Formula, Space group, System, Theory, Remark, Result, measured
Na2TiSi4O11·2H2O, P4212, -, r2SCAN, -, mass-specific isochoric heat capacity at 298 K 0.876 J/g·K, -
cubic perovskite CsCdF3, Pm-3m, electrons, r²SCAN with spin–orbit coupling, -, Seebeck coefficient at 600 K and a carrier concentration of 1e+18 cm⁻³ -474 μV K⁻¹; Seebeck coefficient at 600 K and a carrier concentration of 1e+19 cm⁻³ -279 μV K⁻¹; Seebeck coefficient at 600 K and a carrier concentration of 1e+20 cm⁻³ -110 μV K⁻¹, -
YHBrI, "P-3m1, No. 164", "two-dimensional crystal, layer count 3", HSE06+D3, -, cleavage energy Ecl 0.17 J/m^2, -
Li2Tl2PuSe4, C2/m, -, r²SCAN+rVV10, -, formation energy relative to the convex hull 28 meV/atom; energy of cohesion 3.65 eV/atom; ρ 7.14 g/cm3; energy of formation including the spin-orbit interaction -1.128 eV/atom, -
SnSb2Te4(0001)/SrO(100) stack, -, -, r²SCAN+rVV10, -, ideal work of separation (W_sep) 0.344 J/m^2; shortest nearest-neighbor distance across the interface 3.50 Å; interfacial dipole energy 0.561 eV, -
Li8Ge, "I4/mmm, No. 139", -, PET-OMat-S (machine-learned potential), -, compression modulus 19 GPa, -
ReWB, "Fmmm, No. 69", (113)-oriented surface, r2SCAN, -, electron work function 5.00 eV, -
Pt2NiLiO6, "C2/m, No. 12", -, HSE06, -, theoretical lowest direct bandgap 2.22 eV; theoretical band-gap energy (incl. SOC) 1.96 eV, -
AuAg14As, "Amm2, No. 38", -, r2SCAN, -, volume per atom 17.4 Å³ per atom, -
TiNb2Si2, P4/mbm, -, r2SCAN, -, 11 component of the elastic stiffness tensor in Voigt notation 370 GPa; 12 component of the elastic stiffness tensor in Voigt notation 101 GPa; 13 component of the elastic stiffness tensor in Voigt notation 115 GPa; 33 component of the elastic stiffness tensor in Voigt notation 325 GPa; 44 component of the elastic stiffness tensor in Voigt notation 149 GPa; 66 component of the elastic stiffness tensor in Voigt notation 129 GPa, -
TlH2PO4, "P21/c, No. 14", -, r2SCAN, -, volume per atom 12.8 Å³ per atom, volume 13.16 Å³/atom (diffraction)
Al7NiY2, "I41md, No. 109", -, r2SCAN, -, reflectance at a wavelength of 450 nm 56 %; reflectance at a wavelength of 550 nm 58 %; reflectance at a wavelength of 633 nm 61 %; reflectance at a wavelength of 650 nm 61 %, -
Pt2Sc, "C2/m, No. 12", -, r2SCAN, -, real dielectric function ε1(633 nm) 3.7; dielectric loss factor ε″ at 633 nm wavelength 22, -
YF3, "P-3c1, No. 165", "fluorine self-interstitial (F_i), in the growth regime where the defect forms most readily", r²SCAN with HSE06 band edges, -, E_form (EF at midgap) -0.33 eV, -
Cu3PS4, Pmn21, -, r2SCAN, signs depend on the cell's orientation, electro-optic coefficient r33 2.02 pm/V; electro-optic coefficient r23 -1.44 pm/V; electro-optic coefficient r42 -0.91 pm/V; electro-optic coefficient r51 -0.50 pm/V; electro-optic coefficient r13 -0.48 pm/V, -
NaAgF6, R-3, +2% uniaxial strain along [1-100], PBEsol, -, "lowest zone-center optical phonon frequency (negative if imaginary) 73.41 cm-1; orientationally averaged electronic relative permittivity εr,∞ 2.725; long-wavelength index of refraction (isotropic average) 1.651", -
FeNiSe4, "P21/c, No. 14", 600 K, r2SCAN, -, lattice thermal conductivity (kL) 5.3 W/(m·K); isotopically pure κph 5.5 W/(m·K); lattice thermal conductivity κL for 100 nm grains 4.4 W/(m·K); thermal diffusivity due to phonons 2.3 mm²/s; volumetric heat capacity at constant volume 2.37 MJ/(m³ K); Cv-weighted anharmonic phonon linewidth as % of frequency 1.1, -
brownmillerite Al2Ca2O5, -, -, r2SCAN, -, "κL along a at 600 K (BTE, r2SCAN) 2.97 W/(m·K); lattice thermal conductivity along the b axis at 600 K (BTE, r2SCAN) 3.23 W/(m·K); r2SCAN BTE lattice thermal conductivity along c at 600 K 3.53 W/(m·K); phonon mean free path at which the normalized cumulative κL reaches 0.5 (BTE with r2SCAN, T = 600 K) 9.2 nm; average LTC at 600 K excluding isotope scattering, from r2SCAN Boltzmann transport calculations 3.25 W/(m·K); Γ_4ph/Γ_total of heat-carrying phonons at 600 K (r2SCAN, BTE) 18.3 %", -
BeZnTe2, "Pmn21, No. 31", "zinc-on-tellurium antisite (ZnTe), 2a site at (0, 0.86, 0.23)", r²SCAN+rVV10 with HSE06 band edges, -, number of unpaired electrons per defect of charge +2 0.00; number of unpaired electrons per defect of charge +1 1; number of unpaired electrons per defect of charge 0 0.00; number of unpaired electrons per defect of charge -1 1; number of unpaired electrons per defect of charge -2 0.00, -
GaAuHf, "F-43m, No. 216", -, r2SCAN, -, first moment of the normalized hafnium partial phonon density of states 130 cm-1; first moment of the normalized gold partial phonon density of states 121 cm-1; first moment of the normalized gallium partial phonon density of states 161 cm-1, -
CdHgTeS, "R3m, No. 160", -, HSE06, -, theoretical lowest direct bandgap 0.31 eV, -
Rh4TiMg3, "P4/mmm, No. 123", +2.4% [001] uniaxial strain, PET-OMAD-S (machine-learned potential), -, volume per atom 14.6 Å³ per atom, -
hexagonal Li2O2, "P63/mmc, No. 194", mobile electrons, PBEsol on HSE06 bands, -, conductivity effective mass along a at 300 K 2.6 m_e; transport effective mass in the c direction at 300 K 0.38 m_e, -
AgMg3Sc, "C2/m, No. 12", -, r2SCAN, -, heat of formation -0.04 eV/atom, -